Calculated properties

According to r²SCAN, monoclinic VH4O2Cl2 (C2/m) (remark: not the ground state) has an atomic volume of 12.7 Å3/atom.

At the r²SCAN level, hexagonal Sc2HfN (scandium hafnium nitride) (P6_3/mmc) shows an atomic volume of 17.3 Å3/atom.

According to r²SCAN, monoclinic SrTa11Si24 (strontium tantalum silicide) (C2) has an atomic volume of 14.9 Å3/atom.

At the r²SCAN level, orthorhombic CaMnSiS4 (Pmn2_1) shows an atomic volume of 25.4 Å3/atom.

At the r²SCAN level, monoclinic NiWO4 (nickel tungstate) (P2/c) (remark: not the ground state) shows an atomic volume of 10.6 Å3/atom. Experimentally, it has a volume of 10.65 Å³/atom (diffraction).

At the r2SCAN+D3(BJ) level, 6R-tantalum diselenide (-0.5% biaxial strain in the (0001) plane) shows an atomic volume of 21.7 Å3/atom. Experimentally, unstrained TaSe2 (P63/mmc) has a volume of 21.75 Å³/atom (diffraction).

According to r²SCAN, NiAg6Zn (P4/mmm) has an atomic volume of 16.0 Å3/atom.

At the r²SCAN level, Ag12NiIn3 (P4/mmm) (-1.2% uniaxial strain along [001]) shows an atomic volume of 17.6 Å3/atom.

At the r2SCAN+SOC level, monoclinic W-Nb-Mo compound W2NbMo5 (C2/m) shows an atomic volume of 16.0 Å3/atom.

At the r2SCAN+rVV10 level, LaBi6RuO8(NO3)8 (Cm) shows an atomic volume of 12.8 Å3/atom.

At the r²SCAN level, Ni9Al2As (P4/mmm) shows an atomic volume of 11.0 Å3/atom.

At the r²SCAN level, Mn2TcSi (I4/mmm) shows an atomic volume of 13.2 Å3/atom.

At the r²SCAN level, high-temperature barium germanate shows an atomic volume of 17.1 Å3/atom.

According to r²SCAN, orthorhombic Au-Ga compound Au8Ga3 (Cmmm) has an atomic volume of 19.2 Å3/atom.

According to r²SCAN, orthorhombic SmYGe2 (samarium yttrium germanide) (Cmcm) has an atomic volume of 23.5 Å3/atom.

At the r2SCAN+D3(BJ)-ATM level, orthorhombic Ta-Nb-Mo-Pt compound Ta3NbMo3Pt (Pmmm) shows an atomic volume of 16.5 Å3/atom.